- LiTiV2O6 in P1: r2SCAN+U volume 9.9 Å³ per atom
- cubic CdS in F-43m, cubic, -2% uniaxial strain parallel to [001]: vdW-DF-cx volume 24.9 Å³ per atom [lab value: unstrained CdS (F-43m): volume 24.81 Å³/atom (diffraction)]
- Ca2LaMoO6 in P21/c, monoclinic: r2SCAN+U volume 13.8 Å³ per atom
- Fe2O3 in C2/m: r2SCAN meta-GGA volume 13.6 Å³ per atom [lab value: Fe2O3 (R-3c): volume 10.04 Å³/atom (diffraction)]